Computed values

With r2SCAN meta-GGA, we obtain for yttrium copper gold germanide (Y2CuAuGe2) [No. 156] an energy of formation of -0.83 eV per atom.
Calculations on P4/mbm V3B2(201) on Fm-3m Pt(100) with r2SCAN+rVV10 yield a work of separation of 5.54 J/m², a shortest distance across of 2.16 Å and a contact potential of -1.22 eV.
With r2SCAN meta-GGA, we obtain for BeSiAsP [No. 9] an electrons per atom (filled shells, Si 3p) of 2.4, an electrons per atom (filled shells, As 4s) of 1.4, a band centre from the valence band top (filled shells, As 4s) of -11.08 eV, an electrons per atom (filled shells, As 4p) of 3.6, a band centre from the valence band top (filled shells, As 4p) of -3.10 eV and an electrons per atom (filled shells, P 3p) of 3.7.
With r2SCAN meta-GGA, we obtain for the Ba-Ga-Al compound BaGa3Al4 [No. 123] an elastic constant (C11) of 109 GPa, an elastic constant (C12) of 31.6 GPa, an elastic constant (C13) of 36.3 GPa, an elastic constant (C33) of 128 GPa, an elastic constant (C44) of 59.8 GPa and an elastic constant (C66) of 43.0 GPa.
With r2SCAN meta-GGA, we obtain for BaSrAuGe2Si [No. 69] a field gradient Vzz (Ba) of 2.14 ×10²¹ V/m², a field gradient's asymmetry (Ba) of 0.70, a quadrupole coupling size (Ba) of 12.2 MHz, a highest NQR line (Ba) of 6.60 MHz, a field gradient Vzz (Sr) of -1.57 ×10²¹ V/m² and a field gradient's asymmetry (Sr) of 0.66.
Calculations on S on Zn's site in AgZnPS4 [Pna21] with r2SCAN with HSE06 band edges yield a transition level above valence band (+2/+1) of 0.07 eV, a transition level below conduction band (+2/+1) of 3.32 eV, a transition level above valence band (+1/0) of 0.37 eV, a transition level below conduction band (+1/0) of 3.02 eV, a transition level above valence band (-1/-2) of 2.10 eV and a transition level below conduction band (-1/-2) of 1.29 eV.
With r2SCAN meta-GGA, we obtain for the Ga-Al compound GaAl4 [No. 139] a unscreened plasma energy of free electrons of 11.66 eV, a least unscreened plasma energy over polarisations of 11.50 eV, a lowest plasmon of 15.30 eV, a plasmonic quality −ε1/ε2 at 633 nm of 1.8, a sunlight absorbed by an opaque piece of 9 % and a daylight through a 10 nm film of 7 %.
With r2SCAN+rVV10, we obtain for C20H20Cl2CoN4O10 [No. 2] an elastic constant (C45) of 8.2 GPa, an elastic constant (C46) of 3.4 GPa and an elastic constant (C56) of 3.1 GPa.
With r2SCAN+rVV10, we obtain for Ag2AsSe2S [Cmc21] a colour CIELAB (L*) of 56, a colour CIELAB (a*) of 0.00, a colour CIELAB (b*) of -14 and a colour CIELAB (C*) of 14.
Calculations on Mg3IrSi3 [C2/m] with r2SCAN meta-GGA yield a colour CIELAB (L*) of 75, a colour CIELAB (a*) of 0.00, a colour CIELAB (b*) of -2 and a colour CIELAB (C*) of 2.
With r2SCAN meta-GGA, we obtain for the W-Co-Pt compound WCoPt6 [No. 12] a states at the Fermi level of 0.62 per eV per atom.
Calculations on rubidium lithium rhodium oxide (Rb2Li2RhO4) [No. 12] with r2SCAN meta-GGA yield a volume of 12.8 Å³ per atom.
Calculations on SrNiC2 [Amm2] (at 300 K) with r2SCAN meta-GGA yield a lattice thermal conductivity (a) of 12 W/(m K), a lattice thermal conductivity (b) of 17 W/(m K) and a lattice thermal conductivity (c) of 18 W/(m K).
Calculations on the V-W-Pt compound VWPt2 [No. 65] with HISS+SOC yield a calculated band gap of 0.00 eV.
With r2SCAN meta-GGA, we obtain for the Nb-Ni-Au compound Nb2Ni2Au [No. 127] an electrons per atom (filled shells, Nb 4d) of 4.4, a band centre from the Fermi level (filled shells, Nb 4d) of -2.74 eV, an electrons per atom (filled shells, Ni 3d) of 8.7, a band centre from the Fermi level (filled shells, Ni 3d) of -2.68 eV, an electrons per atom (filled shells, Au 5d) of 9.5 and a band centre from the Fermi level (filled shells, Au 5d) of -5.32 eV.
With r2SCAN meta-GGA, we obtain for yttrium gold antimonide (YAuSb) [No. 194] a shear modulus of 35 GPa and a Young's modulus of 91 GPa.
With r2SCAN meta-GGA, we obtain for titanium nickel palladium antimonide (Ti3Ni2Pd2Sb4) [No. 6] a states at the Fermi level per eV per atom of its element (Ti 3d) of 0.55, a states at the Fermi level per eV per atom of its element (Ni 3d) of 0.18, a states at the Fermi level per eV per atom of its element (Pd 4d) of 0.077, a states at the Fermi level per eV per atom of its element (Sb 5s) of 0.006 and a states at the Fermi level per eV per atom of its element (Sb 5p) of 0.074.
Calculations on chromium manganese tin nitride (Cr2MnSnN) [No. 123] with r2SCAN + SOC yield a magnetic anisotropy constant of 0.17 MJ/m³ and a magnetic anisotropy energy of 0.025 meV per magnetic atom.
Calculations on tantalum rhodium aluminum carbide (Ta3RhAl2C) [No. 227] with r2SCAN meta-GGA yield an energy of formation of -0.78 eV per atom.
With r2SCAN meta-GGA, we obtain for MnRhZn4 [Immm] a shear modulus of 73.5 GPa, a Young's modulus of 186 GPa, a Poisson ratio of 0.27, a density of 8.45 g/cm³, a hydrostatic bulk modulus of 132 GPa and a universal anisotropy index of 0.23.
With r2SCAN + SOC, we obtain for electrons as charge carriers in Ba5TeS4 [No. 12] a Seebeck coefficient at 600 K (doping 1e+18 per cm³) of -592 μV/K, a Seebeck coefficient at 600 K (doping 1e+19 per cm³) of -395 μV/K, a Seebeck coefficient at 600 K (doping 1e+20 per cm³) of -205 μV/K and a Seebeck coefficient at 600 K (doping 1e+21 per cm³) of -57 μV/K.
Calculations on Mg substituting for Er in sodium erbium sulfide (NaErS2) [No. 166] with HSE06 hybrid DFT (remark: 4f levels left out) yield a transition level above valence band (+1/-1) of 0.51 eV and a transition level below conduction band (+1/-1) of 2.74 eV.
Calculations on the Nb-Ni-Al compound NbNi6Al [No. 187] with SevenNet-l3i5 (machine-learned potential) yield an elastic constant C44 of 45.88 GPa, a Poisson's ratio (Hill average) of 0.377, a longitudinal speed of sound in a polycrystal of 6.001 km/s, a transverse speed of sound in a polycrystal of 2.667 km/s and an elastic Debye temperature of 393.2 K.
Calculations on Fe3F8·2H2O [No. 2] with r2SCAN+U yield an energy above hull of 0.0 meV/atom and a density of 3.19 g/cm³.
With r2SCAN meta-GGA, we obtain for Zr4Co3 [C2/m] a states at the Fermi level per eV per atom of its element (Zr 4d) of 0.68 and a states at the Fermi level per eV per atom of its element (Co 3d) of 0.44.
Calculations on strontium rhodium antimonide (Sr2Rh3Sb4) [No. 69] with r2SCAN meta-GGA yield a shear modulus of 30.4 GPa, a Young's modulus of 75.2 GPa, a Poisson ratio of 0.24, a density of 7.43 g/cm³, a hydrostatic bulk modulus of 46.3 GPa and a universal anisotropy index of 0.29.
Calculations on Sc2RuCu [Fm-3m] with r2SCAN meta-GGA yield an electrons per atom (filled shells, Sc 3d) of 1.9, a band centre from the Fermi level (filled shells, Sc 3d) of -2.13 eV, an electrons per atom (filled shells, Ru 4d) of 7.6, a band centre from the Fermi level (filled shells, Ru 4d) of -2.08 eV, an electrons per atom (filled shells, Cu 3d) of 9.7 and a band centre from the Fermi level (filled shells, Cu 3d) of -3.49 eV.
With r2SCAN meta-GGA, we obtain for the Nb-Co-Ni-Pt compound NbCoNiPt [No. 47] a mean Bader basin volume (Nb) of 12.2 Å³, a mean Bader basin volume (Co) of 11.4 Å³, a mean Bader basin volume (Ni) of 11.5 Å³ and a mean Bader basin volume (Pt) of 18.1 Å³.
With r2SCAN shifted to the HSE06 gap, we obtain for thallium lead uranium oxide (Tl4PbU3O12) [No. 229] a refractive index at long wavelengths of 2.29, an electronic permittivity of 5.26, a refractive index at 589 nm of 2.38, a Abbe number of 19, an onset of direct absorption at 1 per μm of 3.79 eV and a calculated onset above band gap of 0.58 eV.
With GW (G₀W₀@r2SCAN), we obtain for indium gallium aluminum arsenide (InGaAl4As6) [No. 156] a calculated band gap of 1.56 eV.
Calculations on Na3Sr2PaTe6 [C2/m] with r2SCAN+rVV10 yield a field gradient Vzz (Sr) of 1.02 ×10²¹ V/m², a field gradient's asymmetry (Sr) of 0.17, a quadrupole coupling size (Sr) of 7.51 MHz, a highest NQR line (Sr) of 1.25 MHz, a field gradient Vzz (Pa) of -3.72 ×10²¹ V/m² and a field gradient's asymmetry (Pa) of 0.56.
With vdW-DF2, we obtain for barium niobium oxide (Ba5Nb4O15) [No. 164] a volume of 15.4 Å³ per atom. In experiments on Ba5Nb4O15 (P-3m1), the volume is 14.28 Å³/atom (298 K, diffraction).